Calculated properties

r2SCAN run on Na3B3O5(OH)2 in Pnma finished: bulk modulus = 56 GPa
r2SCAN run on Na2LiAu3C6 in R32 finished: volume = 19.2 Å³/atom
r²SCAN+rVV10 with HSE06 band edges run on cubic InAs(110)/tetragonal CdZnTe2(100) [zincblende (110)] stack, lattice match 2 (remark: not checked against measurements) finished: valence offset (film less substrate) = 0.06 eV, conduction offset (film less substrate) = -1.18 eV
r2SCAN run on Na3PdO4 in P2/c finished: energy of formation = -1.17 eV/atom
HSE06 run on SrB2O4 in Pbcn, (001) surface, ending in O over B, from the bulk band edges finished: surface ionization energy = 7.26 eV
r2SCAN run on Rh5Zn4Si in P4/mmm finished: volume = 13.1 Å³/atom
r2SCAN run on Ba2TcH7 in Cm finished: lowest optical phonon at the zone centre (negative if imaginary) = 46.21 cm⁻¹
PBEsol run on PtGe2SSe2 in P3m1 (remark: without LO-TO splitting) finished: top optical phonon = 244 cm-1
r²SCAN+rVV10 run on tetragonal Pt3Ge(112)/tetragonal TmOI(001) (remark: this method failed a lab check: work of separation) finished: work of separation = 0.60 J/m²
r2SCAN run on Cr23C6 in Fm-3m finished: rms displacement along one axis at 0 K (Cr) = 0.038 Å, rms displacement along one axis at 0 K (C) = 0.055 Å
r2SCAN run on Pr2Re3Si5 in P4/mnc finished: states at the Fermi level per eV per atom of its element (Pr 5d) = 0.37, states at the Fermi level per eV per atom of its element (Re 5d) = 0.68, states at the Fermi level per eV per atom of its element (Si 3p) = 0.12
r²SCAN with HSE06 band edges run on FeSi2 in Cmce, interstitial H finished: unpaired electrons (charge +1) = 0.00, unpaired electrons (charge 0) = 1
r²SCAN+U shifted to the HSE06 gap run on FrCoTiOF5 in Imma finished: refractive index at 589 nm (along a) = 1.94, refractive index at 589 nm (along b) = 1.65, refractive index at 589 nm (along c) = 1.65
AM05 run on Cd3Zn4O7 in R3m, neutral vacancy on the Zn sublattice (VZn) (site 3 of 4), 42-site supercell, all Δμ = 0 relative to the elemental phases (remark: doubtful: it includes the strain energy of another functional's geometry) finished: defect formation energy = 5.54 eV
r2SCAN run on Ni4GeSb in Cmcm finished: states at Fermi level with spin-orbit coupling = 0.61 per eV per atom
SevenNet-l3i5 (machine-learned potential) run on Ag3Hg2In3Te8 in P-4 finished: lowest optical phonon at the zone centre (negative if imaginary) = 17.61 cm⁻¹
r2SCAN run on La7Ru2Au2 in Imm2 finished: mean Bader basin volume (La) = 26.9 Å³, mean Bader basin volume (Ru) = 32.2 Å³, mean Bader basin volume (Au) = 35.0 Å³
r2SCAN run on alpha-FeMoO4 in C2/m finished: energy of formation = -1.91 eV/atom; vs observed: formation enthalpy = -1060 kJ/mol (298 K, Kubaschewski's thermochemical tables)
r2SCAN run on YMgZn4 in F-43m finished: mean Bader charge (Y) = 1.48 e, mean Bader charge (Mg) = 1.52 e, mean Bader charge (Zn) = -0.75 e
r²SCAN+rVV10 run on C6H3CsN2O6 in P-1 finished: mean Bader basin volume (Cs) = 34.2 Å³, mean Bader basin volume (C) = 8.5 Å³, mean Bader basin volume (O) = 15.5 Å³, mean Bader basin volume (N) = 7.2 Å³, mean Bader basin volume (H) = 4.4 Å³
r2SCAN run on GdTbO2S in P3m1 finished: volume = 16.9 Å³/atom
r2SCAN run on BaPt4As6 in C2/c finished: field gradient Vzz (Ba) = -4.82 ×10²¹ V/m², field gradient's asymmetry (Ba) = 0.39, quadrupole coupling size (Ba) = 27.5 MHz, highest NQR line (Ba) = 14.1 MHz
r²SCAN+rVV10 run on LiFeHfSnO6 in R3 (remark: not the ground state) finished: energy of formation = -2.40 eV/atom
r²SCAN+D3(BJ) run on NaBeSb in P63/mmc finished: highest zone-centre vibration of the computed cell = 540.4 cm⁻¹